First-principles data

formula, symmetry, system, method, remark, result, experimental value
PdPt2Ga6, P-3m1, -, r2SCAN meta-GGA, -, CIELAB lightness L* 87; a* value 0.00; CIELAB yellow-blue coordinate b* 27; CIELAB chroma C* 27, -
monoclinic Zr2NiGeSi, C2/m, -, r2SCAN meta-GGA, -, mean Bader charge on zirconium atoms 1.44 e; mean Bader charge on nickel atoms -0.79 e; mean Bader charge on germanium atoms -1.42 e; mean Bader charge on silicon atoms -0.67 e, -
tetragonal CaLaTe2, P4/mmm, -, r2SCAN+rVV10, -, NN Ca–Te separation 3.20 angstrom; NN La–Te separation 3.20 angstrom, -
hexagonal BaLaPt8B2, P6/mmm, -, r2SCAN meta-GGA, -, NN Pt–B separation 2.20 angstrom; Pt–Pt nearest-neighbor distance 2.79 angstrom; NN La–Pt separation 3.17 angstrom; NN Ba–Pt separation 3.22 angstrom, -
monoclinic Ta2V3Mo4, C2/m, -, r2SCAN meta-GGA, -, Ta 5d PDOS at EF (states/eV/Ta atom) 0.66; V 3d PDOS at EF (states/eV/V atom) 1.15; Mo 4d PDOS at EF (states/eV/Mo atom) 0.48, -
O3-type NaCrS2, R-3m, -, r2SCAN meta-GGA, -, NN Cr–S separation 2.44 angstrom; NN Na–S separation 2.83 angstrom, -
trigonal Y3RuGa3Ge2, P31m, -, optB88-vdW, -, DOS near EF (about ±0.4 eV) 0.361 states/eV per atom, -
triclinic GaAl6P3As4, P-1, "neutral point defect P_As (next to 5 Al and 1 Ga), 28-atom host supercell", r2SCAN meta-GGA, -, DOS near EF (about ±0.4 eV) 0.326 states/eV per atom, -
paralstonite BaCa(CO3)2, -, -, HSE06 hybrid DFT, -, computed minimum direct band gap 6.10 eV; computed energy gap including spin-orbit interaction 6.10 eV, -
olivine-type Mg2SnS4, -, -, "r2SCAN+U, scaled to measurement", -, Mn²⁺ emission energy (r2SCAN+U) 1.66 eV, -
tetragonal Fr2RaU2O7, I4/mmm, -, r2SCAN+U, -, density-of-states mass of conduction electrons 8.1 mₑ; NC (300 K) 5.8e+20 cm⁻³; energy of the next same-spin conduction band above the lowest conduction band 0.00 eV; DOS effective mass m*_DOS (holes) 37 mₑ; effective density of states in the valence band at 300 K 5.7e+21 cm⁻³; energy offset ΔE to the next same-spin valence band 0.00 eV, -
orthorhombic Cu2CdGeS2Se2, Fmm2, -3.6% biaxial strain parallel to (001), HSE06 hybrid DFT, -, computed band gap 1.31 eV, -
monoclinic NiCo2SiO4, Cm, -, r2SCAN+U, -, effective density of states in the valence band at 300 K 1.4e+20 cm⁻³; energy offset ΔE to the next same-spin valence band 0.54 eV; splitting between the highest spin-up and highest spin-down valence states 1.03 eV, -
tetragonal CsAuO, I4/mmm, -, r2SCAN+rVV10, -, electron effective mass in the ab plane 0.23 mₑ; me* along c 1.0 mₑ, -
BaPd(SO4)2, C2/m, self-trapped hole, r2SCAN meta-GGA, -, energy gain upon self-trapping 0.43 eV; energy level above the valence band maximum 1.14 eV; lattice distortion energy 0.71 eV; migration barrier 0.10 eV, -
Fm-3m Co2FeAl(111) on P-3m1 La2O3(0001), -, -, r2SCAN+rVV10, -, shortest nearest-neighbor distance across the interface 1.85 angstrom; interface dipole Δ 1.93 eV, -
triclinic Li6FeV3(PO4)6, P1, -, r2SCAN+U, -, occupation n_3d per Fe atom 5.6; occupied Fe 3d band center relative to the valence band maximum -7.40 eV; occupation n_3d per V atom 3.0; occupied V 3d band center relative to the valence band maximum -2.38 eV; occupation n_3p per P atom 1.0; occupied P 3p band center relative to the valence band maximum -6.79 eV, -
Hf3ZrS7Se, Pm, "neutral S vacancy (site 4 of 7), 24-atom cell, from the pure elements", r2SCAN+D3(BJ), -, ΔEf 4.66 eV, -
tetragonal NdCuAl3, I4mm, -, r2SCAN meta-GGA, -, ρλ figure of merit along the worst transport axis 22.9 ×10⁻¹⁶ Ω m², -
Im-3m V(100) on 4H SiC(10-10), -, -, r2SCAN+rVV10 with HSE06 band edges, this method failed a lab check: a barrier's change between two metals on one substrate, barrier height ΦBn 1.51 eV; barrier height ΦBp 1.63 eV, -
Sc2MgMnC, P4/mmm, -, r2SCAN meta-GGA, -, real part of the dielectric function at 633 nm 2.2; imaginary relative permittivity (2nk) at 633 nm 19, -
monoclinic Ba2(ClO2)4·7H2O, C2/c, -, r2SCAN+rVV10, -, atomic volume 10.9 Å³/atom, "volume 11.38 Å³/atom (150 K, diffraction)"
wurtzstannite Cu2ZnGeS4, -, "(110) surface plane, terminated by ZnS over CuS", r2SCAN meta-GGA, -, "shift of the outer Zn atoms toward the vacuum, relative to the slab midplane -0.57 angstrom; shift of the outer S atoms toward the vacuum, relative to the slab midplane 0.09 angstrom", -
tetragonal VRhIrGa, I-4m2, -, r2SCAN meta-GGA, -, occupation n_4s per Ga atom 1.2; normalized first moment of the occupied Ga 4s projected density of states about EF -7.86 eV; occupation n_4p per Ga atom 2.4; normalized first moment of the occupied Ga 4p projected density of states about EF -4.29 eV, -